| Compound | Symmetry | System | Theory | Remark | Result |
|---|---|---|---|---|---|
| rhombohedral Eu2Mo2O7 | R-3m | - | r2SCAN+U | One compound that might be among its lowest competing phases, Eu4Mo4O11 (from the Materials Project, space group Pbam, with 76 atoms in its primitive cell), went uncalculated, so the energy above the hull may be too low | formation energy relative to the convex hull 0.0 meV atom⁻¹ |
| monoclinic AgZnGaTe3 | Cm | - | HSEsol | - | computed band gap 0.93 eV |
| monoclinic Cs2Mo3O10 | C2/c | - | HSE | - | computed smallest direct band-gap energy E_g,dir 5.15 eV; D_calc 3.93 g cm⁻³; decomposition energy (negative if stable) -23 meV atom⁻¹ |
| tetragonal Cs5IBr4 | I4/mmm | - | r2SCAN+rVV10 | - | ⟨V_Bader⟩(Cs) 41.4 Å³; ⟨V_Bader⟩(I) 59.4 Å³; ⟨V_Bader⟩(Br) 49.9 Å³ |
| rhombohedral Y2Te2Se | R-3m | - | optB86b-vdW | - | average volume per atom 31.3 Å³/atom |
| rhombohedral Y8ZnP3Te4 | R-3m | neutral Y vacancy (V_Y) (next to 3 P and 3 Te), cell size N_atoms = 32 | HSE | - | density of states within about 0.4 eV of the Fermi energy 0.348 states/eV per atom |
| monoclinic Y2MnCoGe2C | Cm | - | r²SCAN | - | Y-4d N(E_F) per eV per Y atom 0.47; Mn-3d N(E_F) per eV per Mn atom 0.51; Co-3d N(E_F) per eV per Co atom 0.77; Ge-4s N(E_F) per eV per Ge atom 0.012; Ge-4p N(E_F) per eV per Ge atom 0.24; C-2p N(E_F) per eV per C atom 0.15 |
| RbHgAsCl6 | P312 | - | r2SCAN+rVV10 | - | Rb 4p electron count per atom (filled states) 6.0; occupied Rb 4p band centre relative to the VBM -8.98 eV; Hg 5d electron count per atom (filled states) 10; occupied Hg 5d band centre relative to the VBM -5.34 eV; As 4s electron count per atom (filled states) 2.0; occupied As 4s band centre relative to the VBM -8.87 eV |